Calculations on niobium (Nb) (P6$_{3}$/mmc) with DFT-r2SCAN yield a convex hull distance ΔE$_{hull}$ of 143 meV atom⁻¹, a cohesive energy E$_{c}$ of 6.29 eV atom⁻¹, a DOS at the Fermi level of 0.65 per eV per atom, an unrenormalized Sommerfeld coefficient γ$_{0}$ of 1.53 mJ/(mol K²) and a crystal density of 8.24 g cm⁻³. When Nb (Im-3m) is measured, the cohesive energy is 7.47 eV per atom (sublimation energy) and the Sommerfeld coefficient is 7.8 mJ/(mol K²) (normal state, critically selected value, low-temperature calorimetry). When Nb (cubic, Im-3m) is measured, the density is 8.57 g/cm³ (298 K). Calculations on Au1 N1 Sc2 Y1 (P4/mmm) with DFT-r2SCAN yield a convex hull distance ΔE$_{hull}$ of 89 meV atom⁻¹, a cohesive energy E$_{c}$ of 5.30 eV atom⁻¹, a DOS at the Fermi level of 0.59 per eV per atom, an unrenormalized Sommerfeld coefficient γ$_{0}$ of 7.00 mJ/(mol K²), a crystal density of 7.05 g cm⁻³ and a formation energy with SOC of -1.246 eV atom⁻¹. Calculations on Co1 Ir1 Nb1 Zn1 (F-43m) with DFT-r2SCAN yield a convex hull distance ΔE$_{hull}$ of 0.0 meV atom⁻¹, a cohesive energy E$_{c}$ of 5.33 eV atom⁻¹, a DOS at the Fermi level of 0.33 per eV per atom, an unrenormalized Sommerfeld coefficient γ$_{0}$ of 3.12 mJ/(mol K²), a crystal density of 11.99 g cm⁻³ and a formation energy with SOC of -0.388 eV atom⁻¹. Calculations on Ag5 Pt1 Sr6 (Cmmm) with DFT-r2SCAN yield a convex hull distance ΔE$_{hull}$ of 66 meV atom⁻¹, a cohesive energy E$_{c}$ of 2.90 eV atom⁻¹, a DOS at the Fermi level of 0.70 per eV per atom, an unrenormalized Sommerfeld coefficient γ$_{0}$ of 19.9 mJ/(mol K²), a crystal density of 6.11 g cm⁻³ and a formation energy with SOC of -0.323 eV atom⁻¹. With DFT-r2SCAN, we obtain for Ag2 La2 Ni1 (C2/m) a convex hull distance ΔE$_{hull}$ of 37 meV atom⁻¹, a cohesive energy E$_{c}$ of 3.91 eV atom⁻¹, a DOS at the Fermi level of 0.57 per eV per atom, an unrenormalized Sommerfeld coefficient γ$_{0}$ of 6.75 mJ/(mol K²) and a crystal density of 7.41 g cm⁻³. With DFT-r2SCAN, we obtain for Co2 Fe1 Ni1 Se6 (R3) a convex hull distance ΔE$_{hull}$ of 107 meV atom⁻¹, a cohesive energy E$_{c}$ of 3.66 eV atom⁻¹, a DOS at the Fermi level of 0.51 per eV per atom, an unrenormalized Sommerfeld coefficient γ$_{0}$ of 12.1 mJ/(mol K²) and a crystal density of 6.88 g cm⁻³. Calculations on Au1 Ga4 Pd3 (R3) with DFT-r2SCAN yield a convex hull distance ΔE$_{hull}$ of 17 meV atom⁻¹, a cohesive energy E$_{c}$ of 3.92 eV atom⁻¹, a DOS at the Fermi level of 0.17 per eV per atom, an unrenormalized Sommerfeld coefficient γ$_{0}$ of 3.20 mJ/(mol K²), a crystal density of 10.85 g cm⁻³ and a formation energy with SOC of -0.533 eV atom⁻¹. With DFT-r2SCAN, we obtain for Mg1 P6 Zr5 (C2/m) a convex hull distance ΔE$_{hull}$ of 29 meV atom⁻¹, a cohesive energy E$_{c}$ of 5.60 eV atom⁻¹, a DOS at the Fermi level of 0.34 per eV per atom, an unrenormalized Sommerfeld coefficient γ$_{0}$ of 9.6 mJ/(mol K²) and a crystal density of 4.96 g cm⁻³. With DFT-r2SCAN, we obtain for Fe1 Ir6 Rh3 (P2$_{1}$/m) a convex hull distance ΔE$_{hull}$ of 30 meV atom⁻¹, a cohesive energy E$_{c}$ of 6.41 eV atom⁻¹, a DOS at the Fermi level of 0.95 per eV per atom, an unrenormalized Sommerfeld coefficient γ$_{0}$ of 22.4 mJ/(mol K²), a crystal density of 18.17 g cm⁻³ and a formation energy with SOC of -0.048 eV atom⁻¹. Calculations on Fe9 Hf1 Zr2 (R-3m) with DFT-r2SCAN yield a convex hull distance ΔE$_{hull}$ of 39 meV atom⁻¹, a cohesive energy E$_{c}$ of 5.11 eV atom⁻¹, a DOS at the Fermi level of 0.40 per eV per atom, an unrenormalized Sommerfeld coefficient γ$_{0}$ of 11.4 mJ/(mol K²), a crystal density of 8.44 g cm⁻³ and a formation energy with SOC of -0.132 eV atom⁻¹. Calculations on VMn3Ga2C2 (P3m1) with DFT-r2SCAN yield a convex hull distance ΔE$_{hull}$ of 26 meV atom⁻¹, a cohesive energy E$_{c}$ of 4.68 eV atom⁻¹, a DOS at the Fermi level of 0.26 per eV per atom, an unrenormalized Sommerfeld coefficient γ$_{0}$ of 4.80 mJ/(mol K²) and a crystal density of 6.83 g cm⁻³. Calculations on Co1 Mg3 Pt12 (P4/mmm) with DFT-r2SCAN yield a convex hull distance ΔE$_{hull}$ of 0.0 meV atom⁻¹, a cohesive energy E$_{c}$ of 5.38 eV atom⁻¹, a DOS at the Fermi level of 0.79 per eV per atom, an unrenormalized Sommerfeld coefficient γ$_{0}$ of 29.8 mJ/(mol K²), a crystal density of 17.14 g cm⁻³ and a formation energy with SOC of -0.477 eV atom⁻¹. With DFT-r2SCAN, we obtain for CaIrGe (P4/nmm) a convex hull distance ΔE$_{hull}$ of 24 meV atom⁻¹, a cohesive energy E$_{c}$ of 5.09 eV atom⁻¹, a DOS at the Fermi level of 0.51 per eV per atom, an unrenormalized Sommerfeld coefficient γ$_{0}$ of 3.60 mJ/(mol K²), a crystal density of 8.34 g cm⁻³ and a formation energy with SOC of -0.713 eV atom⁻¹. Calculations on Ca3 P4 Rh4 (Immm) with DFT-r2SCAN yield a convex hull distance ΔE$_{hull}$ of 9 meV atom⁻¹, a cohesive energy E$_{c}$ of 4.91 eV atom⁻¹, a DOS at the Fermi level of 0.39 per eV per atom, an unrenormalized Sommerfeld coefficient γ$_{0}$ of 10.1 mJ/(mol K²) and a crystal density of 5.71 g cm⁻³. With DFT-r2SCAN, we obtain for B2 Lu1 Os3 (P6/mmm) a convex hull distance ΔE$_{hull}$ of 89 meV atom⁻¹, a cohesive energy E$_{c}$ of 7.21 eV atom⁻¹, a DOS at the Fermi level of 0.45 per eV per atom, an unrenormalized Sommerfeld coefficient γ$_{0}$ of 6.36 mJ/(mol K²), a crystal density of 16.2 g cm⁻³ and a formation energy with SOC of -0.367 eV atom⁻¹. When it is measured, the Sommerfeld coefficient is 14.28 mJ/(mol K²) (from 2 to 10 K, from the heat capacity, on a polycrystal). With r2SCAN+U+rVV10, we obtain for Ag5 Cl16 Mn3 (Cm) a convex hull distance ΔE$_{hull}$ of 25 meV atom⁻¹, a DOS at the Fermi level of 0.34 per eV per atom, an unrenormalized Sommerfeld coefficient γ$_{0}$ of 19.4 mJ/(mol K²) and a crystal density of 3.79 g cm⁻³. With DFT-r2SCAN, we obtain for Co2 Ni1 Ta1 (R-3m) a convex hull distance ΔE$_{hull}$ of 8 meV atom⁻¹, a cohesive energy E$_{c}$ of 5.70 eV atom⁻¹, a DOS at the Fermi level of 0.46 per eV per atom, an unrenormalized Sommerfeld coefficient γ$_{0}$ of 4.36 mJ/(mol K²), a crystal density of 12.54 g cm⁻³ and a formation energy with SOC of -0.191 eV atom⁻¹. With DFT-r2SCAN, we obtain for Cu1 Mg14 Ni1 (Amm2) a convex hull distance ΔE$_{hull}$ of 76 meV atom⁻¹, a cohesive energy E$_{c}$ of 2.00 eV atom⁻¹, a DOS at the Fermi level of 0.33 per eV per atom, an unrenormalized Sommerfeld coefficient γ$_{0}$ of 12.3 mJ/(mol K²) and a crystal density of 2.34 g cm⁻³. With DFT-r2SCAN, we obtain for BaMgTl (P4/nmm) a convex hull distance ΔE$_{hull}$ of 0.0 meV atom⁻¹, a cohesive energy E$_{c}$ of 2.35 eV atom⁻¹, a DOS at the Fermi level of 0.65 per eV per atom, an unrenormalized Sommerfeld coefficient γ$_{0}$ of 4.59 mJ/(mol K²), a crystal density of 5.92 g cm⁻³ and a formation energy with SOC of -0.459 eV atom⁻¹. Calculations on Nd1 Rh1 Si3 (I4mm) with DFT-r2SCAN yield a convex hull distance ΔE$_{hull}$ of 0.0 meV atom⁻¹, a DOS at the Fermi level of 0.33 per eV per atom, an unrenormalized Sommerfeld coefficient γ$_{0}$ of 3.85 mJ/(mol K²) and a crystal density of 6.28 g cm⁻³. With DFT-r2SCAN, we obtain for Sc6 Si1 Zn5 (Cmmm) a convex hull distance ΔE$_{hull}$ of 35 meV atom⁻¹, a cohesive energy E$_{c}$ of 3.48 eV atom⁻¹, a DOS at the Fermi level of 0.78 per eV per atom, an unrenormalized Sommerfeld coefficient γ$_{0}$ of 22.0 mJ/(mol K²) and a crystal density of 4.74 g cm⁻³. With DFT-r2SCAN, we obtain for Co4 Fe3 (R-3m) a convex hull distance ΔE$_{hull}$ of 21 meV atom⁻¹, a cohesive energy E$_{c}$ of 4.87 eV atom⁻¹, a DOS at the Fermi level of 0.46 per eV per atom, an unrenormalized Sommerfeld coefficient γ$_{0}$ of 7.56 mJ/(mol K²) and a crystal density of 8.44 g cm⁻³. With DFT-r2SCAN, we obtain for Hf3 Sn3 Ti2 (P6$_{3}$/mcm) a convex hull distance ΔE$_{hull}$ of 0.0 meV atom⁻¹, a cohesive energy E$_{c}$ of 5.26 eV atom⁻¹, a DOS at the Fermi level of 0.52 per eV per atom, an unrenormalized Sommerfeld coefficient γ$_{0}$ of 9.76 mJ/(mol K²), a crystal density of 10.05 g cm⁻³ and a formation energy with SOC of -0.483 eV atom⁻¹. Calculations on Ni1 Ti4 Zn1 (P4/mmm) with DFT-r2SCAN yield a convex hull distance ΔE$_{hull}$ of 0.0 meV atom⁻¹, a cohesive energy E$_{c}$ of 4.38 eV atom⁻¹, a DOS at the Fermi level of 0.69 per eV per atom, an unrenormalized Sommerfeld coefficient γ$_{0}$ of 9.78 mJ/(mol K²) and a crystal density of 5.72 g cm⁻³.